Experimental results

[lab-measured] RhSb3 (skutterudite, Im-3, 32 atoms per cell, 298 K): unit-cell volume = 786.9 Å³, or 24.59 Å³ per atom
[lab-measured] AgC4O3N2H7 (C2221, 136 atoms per cell, 296 K, diffraction): unit-cell volume = 1280 Å³, or 9.41 Å³ per atom
[lab-measured] Nb4SiSb2 (tetragonal V4SiSb2-type, I4/mcm, 28 atoms per cell, 300 K, powder XRD): unit-cell volume = 528.9 Å³, or 18.89 Å³ per atom
[lab-measured] Ag2ZnGeS4 (Cu2FeSnS4 type, I-42m, Z = 2, powder XRD): unit-cell volume = 341.1 Å³, or 21.32 Å³ per atom
[lab-measured] Ti3TlN (perovskite, Pm-3m, 5 atoms per cell): unit-cell volume = 73.61 Å³, or 14.72 Å³ per atom
[lab-measured] CeNi5 (D2d, P6/mmm, 6 atoms per cell): unit-cell volume = 81.82 Å³, or 13.64 Å³ per atom
[lab-measured] Ca2CdP2 (Cmc21, Z = 4, single crystal, single-crystal X-ray diffraction): unit-cell volume = 479 Å³, or 23.95 Å³ per atom
[lab-measured] Cu2P2O7 (C2/c, Z = 4, diffraction): unit-cell volume = 482.9 Å³, or 10.97 Å³ per atom
[lab-measured] CaIn2S4 (Fd-3m, 56 atoms per cell, diffraction): unit-cell volume = 1251 Å³, or 22.33 Å³ per atom
[lab-measured] C11H9O4 (P-1, 48 atoms per cell, 298 K, diffraction): unit-cell volume = 475.1 Å³, or 9.90 Å³ per atom
[lab-measured] C20H22CuO4 (P-1, Z = 1, 200 K, diffraction): unit-cell volume = 440.9 Å³, or 9.38 Å³ per atom
[lab-measured] Rb2Au3 (Immm, Z = 2, diffraction): unit-cell volume = 285.1 Å³, or 28.51 Å³ per atom
[lab-measured] BaBi6P4O20 (P-1, 31 atoms per cell, 293 K, diffraction): unit-cell volume = 428.2 Å³, or 13.81 Å³ per atom
[lab-measured] C5H11CuN3O3 (P-1, Z = 2, 298 K, diffraction): unit-cell volume = 421.3 Å³, or 9.16 Å³ per atom
[lab-measured] GdB4 (tetragonal, P4/mbm, Z = 4, powder, X-ray diffraction): unit-cell volume = 205.6 Å³, or 10.28 Å³ per atom
[lab-measured] CeClO (P4/nmm, Z = 2): unit-cell volume = 113.7 Å³, or 18.95 Å³ per atom
[lab-measured] KVS2O9 (P212121, 52 atoms per cell, diffraction): unit-cell volume = 700.8 Å³, or 13.48 Å³ per atom
[lab-measured] CuBi2O4 (P4/ncc, 28 atoms per cell, 75 K, diffraction): unit-cell volume = 418.9 Å³, or 14.96 Å³ per atom
[lab-measured] LiMgSnAu (F-43m, Z = 4, diffraction): unit-cell volume = 270.2 Å³, or 16.89 Å³ per atom
[lab-measured] H5C2NO (Pnma, 72 atoms per cell, 293 K, diffraction): unit-cell volume = 721.8 Å³, or 10.03 Å³ per atom
[lab-measured] NdCuSb2 (P4/nmm, Z = 2, diffraction): unit-cell volume = 185.2 Å³, or 23.15 Å³ per atom
[lab-measured] RbReO4 (I41/a, 24 atoms per cell, 295 K, neutron powder diffraction): unit-cell volume = 450.9 Å³, or 18.79 Å³ per atom
[lab-measured] PuNi2 (MgCu2 type, Fd-3m, Z = 8): unit-cell volume = 365.5 Å³, or 15.23 Å³ per atom
[lab-measured] GeAs2Te4 (trigonal, R-3m, hexagonal axes, Z = 3): unit-cell volume = 583 Å³, or 27.76 Å³ per atom